Within DFT (r2SCAN), Al3 Gd3 Ge2 Os1 (P-62m, no. 189) is found to have an intraband plasma frequency of 2.17 eV, a Fermi-surface rms average of vF of 4.01 ×10⁵ m/s, a ρ·λ of 45.9 ×10⁻¹⁶ Ω m², a smallest principal plasma frequency of 2.10 eV, a ħω_p (max) of 2.30 eV and a ρ0λ along the best axis of 42.5 ×10⁻¹⁶ Ω m².

B6 Ta1 V2 (P6/mmm, no. 191) was studied in DFT (r2SCAN), where its intraband plasma frequency equals 5.91 eV, its Fermi-surface rms average of vF equals 5.22 ×10⁵ m/s, its ρ·λ equals 7.79 ×10⁻¹⁶ Ω m², its smallest principal plasma frequency equals 5.43 eV, its ħω_p (max) equals 6.77 eV and its ρ0λ along the best axis equals 6.16 ×10⁻¹⁶ Ω m².

tetragonal BaNi2As2 (I4/mmm) was studied in DFT (r2SCAN), where its intraband plasma frequency equals 4.55 eV, its Fermi-surface rms average of vF equals 4.78 ×10⁵ m/s, its ρ·λ equals 11.7 ×10⁻¹⁶ Ω m², its smallest principal plasma frequency equals 2.64 eV, its ħω_p (max) equals 5.25 eV and its ρ0λ along the best axis equals 8.95 ×10⁻¹⁶ Ω m². Measurements on BaNi2As2 (I4/mmm) find a plasma energy of 4.33 eV (roughly, in the basal plane, from the sum rule up to 7,500 cm⁻¹, at 300 K, by optical reflectance, on a single crystal).

Ir1 Ni2 Si1 (Fmmm, no. 69) was studied in DFT (r2SCAN), where its intraband plasma frequency equals 2.86 eV, its Fermi-surface rms average of vF equals 2.59 ×10⁵ m/s, its ρ·λ equals 17.5 ×10⁻¹⁶ Ω m², its smallest principal plasma frequency equals 2.62 eV, its ħω_p (max) equals 2.98 eV and its ρ0λ along the best axis equals 16.8 ×10⁻¹⁶ Ω m².

Within r²SCAN+rVV10, Bi12 Pt4 Sr1 (Im-3, no. 204) is found to have an intraband plasma frequency of 3.56 eV, a Fermi-surface rms average of vF of 5.49 ×10⁵ m/s and a ρ·λ of 23.4 ×10⁻¹⁶ Ω m².

Au1 Ca1 Co1 P1 (P4/nmm, no. 129) was studied in DFT (r2SCAN), where its intraband plasma frequency equals 4.23 eV, its Fermi-surface rms average of vF equals 5.06 ×10⁵ m/s, its ρ·λ equals 15.7 ×10⁻¹⁶ Ω m², its smallest principal plasma frequency equals 1.97 eV, its ħω_p (max) equals 4.99 eV and its ρ0λ along the best axis equals 11.7 ×10⁻¹⁶ Ω m².

Within DFT (r2SCAN), Ba1 P3 Pd5 (Cmcm, no. 63) is found to have an intraband plasma frequency of 2.54 eV, a Fermi-surface rms average of vF of 3.42 ×10⁵ m/s, a ρ·λ of 29.2 ×10⁻¹⁶ Ω m², a smallest principal plasma frequency of 1.69 eV, a ħω_p (max) of 3.24 eV and a ρ0λ along the best axis of 19.1 ×10⁻¹⁶ Ω m².

In1 S5 Sr2 Te1 (Cmc21, no. 36) was studied in r²SCAN+rVV10, where its intraband plasma frequency equals 2.07 eV, its Fermi-surface rms average of vF equals 8.92 ×10⁵ m/s, its ρ·λ equals 102 ×10⁻¹⁶ Ω m², its smallest principal plasma frequency equals 0.07 eV, its ħω_p (max) equals 3.58 eV and its ρ0λ along the best axis equals 34.2 ×10⁻¹⁶ Ω m².

Within DFT (r2SCAN), SrMg2ZnSn (I4mm) is found to have an intraband plasma frequency of 4.29 eV, a Fermi-surface rms average of vF of 7.48 ×10⁵ m/s, a ρ·λ of 20.5 ×10⁻¹⁶ Ω m², a smallest principal plasma frequency of 4.27 eV, a ħω_p (max) of 4.34 eV and a ρ0λ along the best axis of 19.5 ×10⁻¹⁶ Ω m².

Ba3 In1 Pt3 (C2/m, no. 12) was studied in DFT (r2SCAN), where its intraband plasma frequency equals 2.22 eV, its Fermi-surface rms average of vF equals 3.44 ×10⁵ m/s, its ρ·λ equals 38.7 ×10⁻¹⁶ Ω m², its smallest principal plasma frequency equals 1.94 eV, its ħω_p (max) equals 2.40 eV and its ρ0λ along the best axis equals 33.6 ×10⁻¹⁶ Ω m².

Al4 Np1 (Imma, no. 74) was studied in DFT (r2SCAN), where its intraband plasma frequency equals 2.60 eV, its Fermi-surface rms average of vF equals 4.19 ×10⁵ m/s, its ρ·λ equals 33.3 ×10⁻¹⁶ Ω m², its smallest principal plasma frequency equals 2.24 eV, its ħω_p (max) equals 3.17 eV and its ρ0λ along the best axis equals 24.0 ×10⁻¹⁶ Ω m².

Al9 Pd3 Y2 (C2/c, no. 15) was studied in DFT (r2SCAN), where its intraband plasma frequency equals 1.88 eV, its Fermi-surface rms average of vF equals 2.28 ×10⁵ m/s, its ρ·λ equals 34.4 ×10⁻¹⁶ Ω m², its smallest principal plasma frequency equals 1.73 eV, its ħω_p (max) equals 2.10 eV and its ρ0λ along the best axis equals 28.7 ×10⁻¹⁶ Ω m².

Cd1 Eu2 Tl1 (Fm-3m, no. 225) was studied in DFT (r2SCAN), where its intraband plasma frequency equals 3.05 eV, its Fermi-surface rms average of vF equals 3.74 ×10⁵ m/s and its ρ·λ equals 23.5 ×10⁻¹⁶ Ω m².

C1 Nb10 Si6 (P-31m, no. 162) was studied in DFT (r2SCAN), where its intraband plasma frequency equals 3.35 eV, its Fermi-surface rms average of vF equals 3.65 ×10⁵ m/s, its ρ·λ equals 16.9 ×10⁻¹⁶ Ω m², its smallest principal plasma frequency equals 3.34 eV, its ħω_p (max) equals 3.36 eV and its ρ0λ along the best axis equals 16.9 ×10⁻¹⁶ Ω m².

Within r²SCAN+rVV10, Al1 Mn1 Rb2 Se4 (Fddd, no. 70) is found to have an intraband plasma frequency of 0.92 eV, a Fermi-surface rms average of vF of 1.87 ×10⁵ m/s, a ρ·λ of 126 ×10⁻¹⁶ Ω m², a smallest principal plasma frequency of 0.79 eV, a ħω_p (max) of 1.03 eV and a ρ0λ along the best axis of 94.8 ×10⁻¹⁶ Ω m².

Within DFT (r2SCAN), Au1 Ge2 Mg1 Sr1 (I-4m2, no. 119) is found to have an intraband plasma frequency of 4.55 eV, a Fermi-surface rms average of vF of 8.91 ×10⁵ m/s, a ρ·λ of 21.6 ×10⁻¹⁶ Ω m², a smallest principal plasma frequency of 4.54 eV, a ħω_p (max) of 4.56 eV and a ρ0λ along the best axis of 21.4 ×10⁻¹⁶ Ω m².